Calculated properties

SCAN+rVV10 predicts that Cu2CdGeS2Se2 (Fmm2) (-2.4% biaxial strain in the (001) plane) has a theoretical smallest direct gap of 0.412 eV.
Experimentally, InGaZnO4 (R-3m) at ambient pressure has a band gap of 3.5 eV (single crystal). TASK gives InGaZnO4 (R3m) (at 16 GPa) a theoretical smallest direct gap of 2.953 eV.
HISS gives Hg₃Cd₂MgTe₆ (P3m1) a theoretical smallest direct gap of 0.920 eV.
HSE06+D3 predicts that CF₅NS₂ (P1̄) (-1% biaxial strain in the (100) plane) has a theoretical smallest direct gap of 4.821 eV.
Experimentally, bulk PbSe0.5Te0.5 (alloy, Fm-3m) has a band gap of 0.3 eV (300 K, optical gap). HSE06 hybrid DFT predicts that the (100) surface of Pb₂SeTe (Pmn2₁) (11.1 Å film) (remark: doubtful: the cells may differ in a second way, such as a distortion that only some of them made, so their differences needn't come from the stated change) has a theoretical smallest direct gap of 1.229 eV.
In experiments on unstrained SiC (cubic, F-43m), the smallest direct gap is 6.0 eV (300 K). HSE06 hybrid DFT predicts that SiC (P-6m2) (-3% uniaxial strain along [0001], other dimensions held) has a theoretical smallest direct gap of 2.738 eV.
MS2 predicts that AsSb₃STe₅ (R3m) has a theoretical smallest direct gap of 0.393 eV.
HSE12+SOC gives InCaCl₃ (Cmcm) a theoretical smallest direct gap of 4.666 eV.